We ran r²SCAN on Mg5Ir (C2/m) and found that its V/N is 19 Å3/atom.
When TaPtCu (Imm2) is calculated with r²SCAN, the V/N is 15 Å3/atom.
When VMoP (Pnma) is calculated with r²SCAN, the V/N is 13 Å3/atom.
We ran r²SCAN on MgSnSe2 (P4/mmm) and found that its V/N is 24 Å3/atom.
When V4MoMn3 (P4/mmm) is calculated with r²SCAN, the V/N is 14 Å3/atom.
When AlNbIrTe5 (P1) is calculated with r²SCAN+rVV10, the V/N is 29 Å3/atom.
When Mo3Cu (Pm-3n) is calculated with GAM, the V/N is 15 Å3/atom.
We ran rev-vdW-DF2 on Cu2TiTe3 (C2/m) and found that its V/N is 23 Å3/atom. As measured, Cu2TiTe3 (C2/m) has a volume of 23.34 Å³/atom (diffraction).
When CdMgZn3O5 (P1) (ε_[010] = -2.4%, uniaxial) is calculated with HSE06, the V/N is 13 Å3/atom.
When MgY2Ni4Ge3 (P-4m2) is calculated with PET-OMat-S (machine-learned potential), the V/N is 16 Å3/atom.
We ran GGA-PBEsol on Mg2Pd3Sn (P-3m1) and found that its V/N is 16 Å3/atom.
We ran r²SCAN on LaRu2FeO6 (R3) and found that its V/N is 12 Å3/atom.
We ran PET-OMAD-S (machine-learned potential) on YPd2Zn3 (P6/mmm) and found that its V/N is 17 Å3/atom.
We ran GGA-PBEsol on gamma-Si3N4 (Fd-3m) (+3% biaxial strain in the (111) plane) and found that its V/N is 9 Å3/atom. In the lab, unstrained Si3N4 (P63/m) shows a volume of 10.40 Å³/atom (295 K, diffraction).
When CoP2 (P21/c) is calculated with GGA-PBE, the V/N is 13 Å3/atom.
We ran GGA-PBEsol on Rh3Si2 (C2/m) and found that its V/N is 14 Å3/atom.